First-principles data

formula  space group  case  functional  remark  calculated band gap [eV]  experiment
C₁₀H₂₀MgO₁₂  P1̄  -  hybrid DFT (HSE06)  -  4.2  -
V₆PdPt  Pm3̄  -  HSE03  -  0.0  -
BeGaAlTe₄  I4̄  -  GW (G₀W₀@PBEsol)  -  1.8  -
LuFCl2  C2/c  at 16 GPa  SCAN  -  5.2  -
β-LiAsSe₂  -  -  vdW-DF3-opt2  -  0.5  band gap 1.11 eV (powder)
Mg₄MnPd₅  P4/mmm  -  PBEsol+DMFT  not the ground state  0.0  -
CaY2Zn2  Cmcm  -  DFT (r2SCAN)  -  0.0  -
La₄YSb₅  I4/m  -  hybrid DFT (HSE06)  -  0.0  -
delafossite AgGaO₂  R3̄m  -  hybrid DFT (HSE06)  -  2.0  band gap 2.38 eV (α, delafossite)
PbCeN  P4/nmm  -  hybrid DFT (HSE06)  -  0.0  -
KPbCeBr₆  P3̄1c  -  hybrid DFT (HSE06)  -  4.8  -
YCuOSe  P4/nmm  -  DD-PBE0  -  2.3  optical gap 2.58 eV (polycrystal, bulk)
MnAu₇  Fm3̄m  -  hybrid DFT (HSE06)  -  0.0  -
TlIn₂UBr₈  P2/m  -  hybrid DFT (HSE06)  -  0.0  -
ScIrAl2  Cmcm  -  hybrid DFT (HSE06)  -  0.0  -
BaAlAs₂O₈  P3̄m1  -  DFT (PBEsol)  -  0.0  -
TiRuFeAl  I-4m2  -  DFT (PBEsol)  -  0.0  -
NbCuZn₂  P4/mmm  -  hybrid DFT (HSE06)  -  0.0  -
La₅GaTe₈  I4̄  -  hybrid DFT (HSE06)  -  1.4  -
Au₂In₂Se₃S  C2  -  hybrid DFT (HSE06)  -  2.0  -
orthorhombic CuGeO₃  -  -  hybrid DFT (HSE06)  -  3.9  optical gap 3.5 eV (roughly, at an unstated temperature, from the absorption edge)
tetragonal TlInTe2  I4/mcm  -  HSE06@PBE  -  1.0  band gap 0.86 eV (indirect)
LaO  P6₃/m  -  hybrid DFT (HSE06)  -  0.0  LaO (NaCl type, Fm-3m): band gap 0 eV (metallic, no gap)
KNaIn₂Br₄  P2/m  -  hybrid DFT (HSE06)  -  3.2  -
CoNi3  P-6m2  (11-20) surface, 4.9 Å film  hybrid DFT (HSE06)  -  0.0  -
Ag2S2O7  P-1  -  GW (G₀W₀@r2SCAN)  -  5.4  -
Si4O7S2  C2  -  DFT (r2SCAN)  -  2.4  -
MgBe2P2  P-3m1  (10-11) surface, 14.0 Å film  GW (G₀W₀@PBEsol)  -  1.8  -
HfNbN₂  Fd3̄m  -  DFT (PBEsol)  -  0.0  -
TaMn₄Ru  F4̄3m  +2% biaxial strain in the (111) plane  hybrid DFT (HSE06)  -  0.0  -
Li3YAc2Se6  C2/m  -  hybrid DFT (HSE06)  -  2.5  -
RuNi₂Cu  P6̄m2  -1.5% uniaxial strain along [1-100]  hybrid DFT (HSE06)  -  0.0  -